{"formula": "AlN3SiSr", "sg": "Cc, #9", "xc": "PBEsol ΔSCF, scaled to measurement", "estimated energy of Ce³⁺'s lowest 4f-5d absorption [eV]": 2.94}
{"formula": "ordered YTaGe0.5Si0.5", "sg": "P4mm, #99", "xc": "DFT (r2SCAN)", "quadrupole coupling size (Ge) [MHz]": 0.806, "highest NQR line (Ge) [MHz]": 0.134, "field gradient Vzz (Si) [×10²¹ V/m²]": -0.17, "field gradient's asymmetry (Si)": 0.00}
{"formula": "AgPuI4 (silver plutonium iodide)", "sg": "P2/m, #10", "xc": "r2SCAN+rVV10", "effective density of valence states at 300 K [per cm³]": 4e+19, "distance to the next valence band of its spin [eV]": 0.15}
{"formula": "FrCmCl4", "sg": "P-1", "xc": "r2SCAN+rVV10", "sizes of spin moments (with spin-orbit coupling, Cm) [μB]": 6.51}
{"formula": "Cu2MgSiTe4", "sg": "I-42m, #121", "xc": "r2SCAN+rVV10 and r2SCAN", "largest shear thickness coupling k2 [%]": 0.0, "largest clamped film e31f [C/m²]": 0.04, "largest harvesting figure [GPa]": 0.01}
{"formula": "alpha-silicon nitride", "case": "at 300 K", "xc": "DFT (r2SCAN)", "lattice thermal conductivity (a) [W/(m K)]": 140, "lattice thermal conductivity (b) [W/(m K)]": 140, "lattice thermal conductivity (c) [W/(m K)]": 180, "measured": "thermal conductivity = 59 W/(m K) (300 K)"}
{"formula": "CsK2MnCl5 (cesium potassium manganese chloride)", "sg": "I4/mcm, #140", "xc": "hybrid DFT (HSE06)", "calculated least direct gap [eV]": 5.68}
{"formula": "Ti4Ge3Si", "sg": "P21/m", "xc": "DFT (r2SCAN)", "superconducting temperature at other mu star (0.10) [K]": 0.00, "superconducting temperature at other mu star (0.16) [K]": 0.00}
{"formula": "Ba4Br6O", "sg": "P6_3mc, #186", "xc": "r2SCAN+rVV10", "mean phonon frequency (Ba) [cm-1]": 89, "mean phonon frequency (O) [cm-1]": 307, "mean phonon frequency (Br) [cm-1]": 89}
{"formula": "Cs4Zr3Se14 (cesium zirconium selenide)", "sg": "C2/c, #15", "xc": "r2SCAN+rVV10", "electron mass (at 16° from the normal to the bc plane) [m_e]": 0.51, "electron mass (at 16° from c) [m_e]": 17, "electron mass (along b) [m_e]": 26}
{"formula": "tetragonal thallium monosulfide", "sg": "I4/mcm, #140", "case": "CB electrons", "xc": "r2SCAN+SOC", "remark": "The undoped crystal's own electrons and holes change the coefficient by 10 μV/K or more up to 10¹⁸ per cm³ at 600 K and up to 10¹⁹ at 900 K, and the second set's often at heavier doping and lower temperature too. Those values hang on the gap, and on giving electrons and holes the same relaxation time. r2SCAN usually makes a gap too narrow. HSE06 gives these bands a gap of 1.04 eV", "Seebeck coefficient at 300 K (doping 1e+18 per cm³) [μV/K]": -472, "Seebeck coefficient at 300 K (doping 1e+19 per cm³) [μV/K]": -277, "Seebeck coefficient at 300 K (doping 1e+20 per cm³) [μV/K]": -111, "Seebeck coefficient at 300 K (doping 1e+21 per cm³) [μV/K]": -42}
{"formula": "alpha-quartz silicon dioxide", "case": "defect pair of Mg incorporated on the Si sublattice and F incorporated on the O sublattice", "xc": "hybrid DFT (HSE06)", "binding energy (positive if they attract) (F_O(+1) + Mg_Si(-1) → F_O–Mg_Si(0)) [eV]": 3.06, "binding energy (positive if they attract) (F_O(+1) + Mg_Si(-2) → F_O–Mg_Si(-1)) [eV]": 4.15}